[PBEsol+DMFT] barium strontium copper oxide (BaSr2Cu3O6) (space group C2/m): Sommerfeld coefficient = 10.63 mJ/(mol K²)
[PBEsol+DMFT] Ca2Co3Zn (space group R-3m), on the lattice of Ca2Rh3Zn: Sommerfeld coefficient = 105.60 mJ/(mol K²)
[PBEsol+DMFT] Ti2PSe2 (space group C2/m): Sommerfeld coefficient = 5.745 mJ/(mol K²)
[PBEsol+DMFT] ErZrCo2 intermetallic (space group Fm-3m): Sommerfeld coefficient = 15.368 mJ/(mol K²)
[PBEsol+DMFT] MnRuSi2 (space group P21): Sommerfeld coefficient = 20.536 mJ/(mol K²)
[PBEsol+DMFT] TaTiW4 intermetallic (space group C2/m): Sommerfeld coefficient = 9.498 mJ/(mol K²)
[PBEsol+DMFT] Mg3NbAu4 intermetallic (space group P4/mmm), under biaxial strain of +2% in the (001) plane: Sommerfeld coefficient = 9.496 mJ/(mol K²)
[PBEsol+DMFT] HfTiMoPd intermetallic (space group P4mm), under biaxial strain of +2.4% in the (001) plane: Sommerfeld coefficient = 7.424 mJ/(mol K²)
[PBEsol+DMFT] WRu3Al2 (space group P4/mmm), +2% biaxial strain in the (100) plane: Sommerfeld coefficient = 7.614 mJ/(mol K²)
[PBEsol+DMFT] TiPt2Al4 (space group R-3m), +1.5% biaxial strain in the (11-20) plane: Sommerfeld coefficient = 21.266 mJ/(mol K²)
[PBEsol+DMFT] Mo2O2IBr3 (space group P1): Sommerfeld coefficient = 38.056 mJ/(mol K²)
[PBEsol+DMFT] Ni5Ag3 intermetallic (space group Pmm2): Sommerfeld coefficient = 126.40 mJ/(mol K²)
[PBEsol+DMFT] hexagonal close-packed titanium (Ti): Sommerfeld coefficient = 2.594 mJ/(mol K²); vs lab value: Sommerfeld coefficient 3.3 mJ/(mol K²) (α, A3)
[PBEsol+DMFT] vanadium(IV) telluride (VTe2) (space group P-3m1): Sommerfeld coefficient = 22.149 mJ/(mol K²)
[PBEsol+DMFT] VTiSe3Te (space group Pm): Sommerfeld coefficient = 26.172 mJ/(mol K²)
[PBEsol+DMFT] PdNi3 intermetallic (space group C2/m), (010) face, 5.2-Å-thick slab: Sommerfeld coefficient = 143.84 mJ/(mol K²)
[PBEsol+DMFT] Pd2AgSn (space group C2/m): Sommerfeld coefficient = 4.908 mJ/(mol K²)
[PBEsol+DMFT] 1T'-molybdenum(IV) telluride (MoTe2), 0.5 GPa: Sommerfeld coefficient = 3.123 mJ/(mol K²)
[PBEsol+DMFT] titanium iridium silicide (TiIrSi) (space group Pnma), 10 GPa: Sommerfeld coefficient = 6.513 mJ/(mol K²)
[PBEsol+DMFT] Ni8Zn intermetallic (space group I4/mmm), -1% [110] uniaxial strain: Sommerfeld coefficient = 108.27 mJ/(mol K²)
[PBEsol+DMFT] CoCu5 (space group C2/m), on the lattice of CoNi5: Sommerfeld coefficient = 16.008 mJ/(mol K²)
[PBEsol+DMFT] W2Mo2Ir3Pt intermetallic (space group Cmm2): Sommerfeld coefficient = 10.336 mJ/(mol K²)
[PBEsol+DMFT] NiRhPdGa intermetallic (space group F-43m): Sommerfeld coefficient = 33.088 mJ/(mol K²)
[PBEsol+DMFT] ruthenium germanide (Ru5Ge) (space group P-3m1): Sommerfeld coefficient = 22.110 mJ/(mol K²)
[PBEsol+DMFT] CoAuAgSn2 intermetallic (space group P3m1), (11-20) face, 6.5-Å-thick slab: Sommerfeld coefficient = 17.775 mJ/(mol K²)
[PBEsol+DMFT] vanadium indium oxide (V2InO6) (space group C2/m): Sommerfeld coefficient = 20.043 mJ/(mol K²)
[PBEsol+DMFT] Ni5Co6 intermetallic (space group C2/m): Sommerfeld coefficient = 194.3 mJ/(mol K²)
[PBEsol+DMFT] vanadium aluminum carbide (V6Al2C) (space group Immm): Sommerfeld coefficient = 17.217 mJ/(mol K²)
[PBEsol+DMFT] W2RuPt intermetallic (space group Pmmm): Sommerfeld coefficient = 5.040 mJ/(mol K²)
[PBEsol+DMFT] B2 cobalt monosilicide (CoSi): Sommerfeld coefficient = 6.580 mJ/(mol K²); vs lab value: CoSi (P213): Sommerfeld coefficient 1 mJ/(mol K²) (at a low temperature, from the heat capacity, on a single crystal)
[PBEsol+DMFT] RhPt3 intermetallic (space group Pm-3m): Sommerfeld coefficient = 20.632 mJ/(mol K²)
[PBEsol+DMFT] RhCo3Ni2 intermetallic (space group Amm2): Sommerfeld coefficient = 120.72 mJ/(mol K²)